DFT results

When NiN2Se2 in C2/m is calculated with r2SCAN + spin-orbit coupling (remark: The undoped crystal's own electrons and holes change the coefficient by 10 μV/K or more up to 10²⁰ per cm³ at 300 K, up to 10²⁰ at 600 K and up to 10²⁰ at 900 K, and the second set's often at heavier doping and lower temperature too. Those values, of which some even have their sign reversed, hang on the gap, and on giving electrons and holes the same relaxation time. r2SCAN usually makes a gap too narrow. HSE06 gives these bands a gap of 0.30 eV), the 300 K thermoelectric power (TEP) without doping is -49 μV K⁻¹, the 600 K thermoelectric power (TEP) without doping is -75 μV K⁻¹ and the 900 K thermoelectric power (TEP) without doping is -82 μV K⁻¹.
When V3AgO8 in P-3m1 is calculated with HSE06, the theoretical E_g (direct) is 2.00 eV and the theoretical band gap with SOC is 1.89 eV.
When Ni9Mg2Sr in R-3m is calculated with r2SCAN + spin-orbit coupling, the magnetocrystalline anisotropy constant is 0.28 MJ/m³, the magnetocrystalline anisotropy energy is 0.031 meV per magnetic atom, the μ₀H_K is 2.5 T, the magnetic hardness parameter κ is 2.15, the theoretical limit of the magnetic energy product (BH)_max is 15 kJ/m³ and the μ₀M_spin is 0.27 T.
We ran r2SCAN on Mg5ScCa4 in P4/mmm and found that its compression modulus is 30 GPa.
We ran r2SCAN+U on glaserite-type Na3FeP2O8 and found that its total magnetic moment per atom is 0.00 Bohr magnetons per atom. Experiment gives it a saturation moment per atom of 0.375 μB (powder, in a saturating field, 1.4 K, pulsed-field magnetisation to 50 T).
When indium bismuthide (InBi) in P4/nmm is calculated with PBEsol + spin-orbit coupling, the intraband plasma frequency Ω_p is 1.8 eV, the root-mean-square Fermi velocity is 0.50 ×10⁶ m/s, the ħω_ln is 5.3 meV, the ħω̄_2 is 7.2 meV, the product λ⟨ω²⟩ of electron-phonon coupling strength and mean-square phonon energy is 12 meV² and the phonon energy ħω where cumulative λ(ω) reaches λ/2 is 5.2 meV.
When CuIrNbMg in F-43m is calculated with r2SCAN, the net spin magnetic moment including spin–orbit interaction is 0.00 μB per formula unit.
When a V(Rb) center in YTbRb2O4 in P-3m1 is calculated with r2SCAN with HSE06 band edges (remark: further charges may be stable; 4f levels left out), the trap level E_t − E_v (0/-1) is 0.82 eV and the trap depth E_c − E_t (0/-1) is 4.49 eV.
We ran DSH on ZrSe2I2 in C2/m and found that its theoretical E_gap is 2.50 eV.
When Ru(0001) on LiCl(001) (rock salt structure) is calculated with r2SCAN+rVV10 with HSE06 band edges, the φ_Bn is 3.62 eV.
We ran r2SCAN on a-AlYO3 deposited on 1L MoS2 (remark: a learned potential made the glass; this method failed its lab check) and found that its density of the insulating layer is 4.063 g cm⁻³ and its ε_inf (insulator) is 3.221.
When Y2Pd4AuGe3 in P-4m2 is calculated with r2SCAN, the bulk resistivity times mean free path along the axis where the product is largest is 24.2 ×10⁻¹⁶ Ω m².
When Ag3CuTi4Zr4 in Cm is calculated with PBEsol, the density of electronic states g(E) within roughly 0.4 eV on either side of the Fermi level is 0.857 states/eV per atom.
We ran r2SCAN on Hf4N4SO in Cmmm and found that its density is 7.311 g cm⁻³, its mean nearest-neighbour distance is 2.104 angstrom, its unit-cell parameter a is 5.640 angstrom, its lattice constant b is 11.69 angstrom, its cell length c is 5.635 angstrom and its mean nearest-neighbour (NN) distance of oxygen for a coordination number of 2 is 2.018 angstrom.
We ran r2SCAN+U on Ba3Fe2HfO9 in P-3m1 and found that its avg. Bader charge (Ba) is 1.58 e, its avg. Bader charge (Fe) is 1.95 e, its avg. Bader charge (Hf) is 2.63 e and its avg. Bader charge (O) is -1.25 e.
We ran r2SCAN on La5In4 in C2/m and found that its La 5d PDOS at E_F (states/eV/La atom) is 0.73, its La 4f PDOS at E_F (states/eV/La atom) is 0.063, its In 5s PDOS at E_F (states/eV/In atom) is 0.016 and its In 5p PDOS at E_F (states/eV/In atom) is 0.39.
When In5Ni in P4/mmm is calculated with LDA (remark: doubtful: it includes the strain energy of another functional's geometry), the structural energy difference relative to the Pmma form is 61.99 meV atom⁻¹.
When MoSc in P4/nmm is calculated with r2SCAN, the intrinsic resistivity at 300 K is 19.0 μΩ cm.
When a neutral V(Be) center in GaBe2CuTe4 in I-42m (in the beryllium-rich limit) is calculated with r2SCAN+rVV10, the unrelaxed formation energy E_f is 1.65 eV and the total moment difference (final − initial) is 0.0 Bohr magnetons.
We ran r2SCAN on IrRh3Ca2 in R-3m and found that its shear modulus is 57.5 GPa, its Young's modulus of elasticity is 153 GPa, its ν is 0.33, its density is 9.11 g cm⁻³, its modulus of hydrostatic compression is 146 GPa and its universal anisotropy index (5G_V/G_R + K_V/K_R − 6) is 0.20.
When CuIr2Nb in P4/mmm is calculated with LDA, the lowest Γ-point phonon frequency excluding acoustic modes (imaginary reported as negative) is 84.91 cm^-1.
We ran r2SCAN on Y6SnSe2S3 in C2/m and found that its Y–S nearest-neighbor distance is 2.77 angstrom, its Y–Se nearest-neighbor distance is 2.91 angstrom and its Y–Sn nearest-neighbor distance is 2.95 angstrom.
When TiSi2(010) (Cmcm)/wolframite InNbO4(010) is calculated with r2SCAN+rVV10, the d_min (film–substrate) is 1.98 angstrom and the dipole potential step across the interface is 0.20 eV.
When GaMnCu2Se4 in I-4 is calculated with r2SCAN, the average Bader volume of Cu is 14.9 Å3, the average Bader volume of Mn is 14.7 Å3, the average Bader volume of Ga is 14.7 Å3 and the average Bader volume of Se is 29.3 Å3.